Calculated properties

Ca<sub>2</sub>Rh<sub>2</sub>Zn<sub>15</sub> in R-3m by DFT-r2SCAN => mean Bader charge (Ca) 1.38 e, mean Bader charge (Rh) -0.69 e, mean Bader charge (Zn) -0.09 e
orthorhombic ruthenium sesquisilicide, electrons as charge carriers by HSE06 + spin-orbit coupling => Seebeck coefficient at 300 K (doping 1e+18 per cm³) -567 μV/K, Seebeck coefficient at 300 K (doping 1e+19 per cm³) -370 μV/K, Seebeck coefficient at 300 K (doping 1e+20 per cm³) -183 μV/K, Seebeck coefficient at 300 K (doping 1e+21 per cm³) -44 μV/K
Au2In3 in P-3m1 by EV93 => density of states within about 0.4 eV of the Fermi level 0.358 states/eV per atom
Ta<sub>3</sub>B<sub>2</sub>(100) [P4/mbm] on top of Bi<sub>2</sub>O<sub>2</sub>Se(103) [I4/mmm] by r2SCAN+rVV10 => shortest distance across 1.97 Å
YSc<sub>3</sub>Ir<sub>4</sub> in P4/mmm by DFT-r2SCAN => wavelength (dip in reflectance) 420 nm, reflectance (dip in reflectance) 30 %
Ag2CuNiF6 in P21/c by r2SCAN+U => energy above hull 7 meV/atom, density 6.13 g/cm³
Ba<sub>3</sub>CaMo<sub>2</sub>O<sub>9</sub> in C2 by r2SCAN+U shifted to the HSE06 gap => theoretical onset above band gap 0.54 eV, onset of direct absorption at 10 per μm 1.98 eV, direct absorption at 589 nm 27 per μm, efficiency of an ideal solar cell 0.5 μm thick by direct absorption 15.0 %
BaCaCuGeSi2 in Fmmm by DFT-r2SCAN => interband ε2 (3 eV) 13, interband ε2 (5 eV) 6.7
Hf<sub>5</sub>Al<sub>3</sub>N in P6<sub>3</sub>/mcm, (11-22)-oriented surface by DFT-r2SCAN => work function 3.8 eV
Co2HfIn in Fm-3m by DFT-r2SCAN => magnetic moment 0.0 μB/atom
Mg<sub>2</sub>Sn<sub>3</sub>O<sub>8</sub> in P6<sub>3</sub>mc by DFT-r2SCAN (remark: signs depend on the cell's orientation) => ions' part of the Pockels coefficient (r33) 0.54 pm/V, ions' part of the Pockels coefficient (r13) -0.57 pm/V, ions' part of the Pockels coefficient (r51) -0.13 pm/V
monolayer PtSe2 on IrO2(110) by r2SCAN+rVV10 => unrelaxed work of separation 1.08 J/m², spacing 1.61 Å, work function of the contact 6.05 eV, change of vacuum level on adding the sheet -1.19 eV
YMn6Sn6 in P6/mmm by DFT-r2SCAN => site moments (Y) -0.23 μB, site moments (Mn) 3.73 μB [experiment: ordered moment 1.95 μB (single crystal, for Mn, 1.5 K, single-crystal neutron diffraction)]
KTlSrCl<sub>6</sub> in P-31c by r2SCAN+rVV10 => field gradient Vzz (K) 0.27 ×10²¹ V/m², field gradient's asymmetry (K) 0.00, quadrupole coupling size (K) 0.399 MHz, highest NQR line (K) 0.200 MHz, field gradient Vzz (Tl) 0.164 ×10²¹ V/m², field gradient's asymmetry (Tl) 0.00
NbWIrPt in Pmmm by DFT-r2SCAN => permittivity at 633 nm (ε1) 5.6, permittivity at 633 nm (ε2) 34
Cu2CdSnTe3Se in Cm by r2SCAN+rVV10 => formation energy -0.3 eV/atom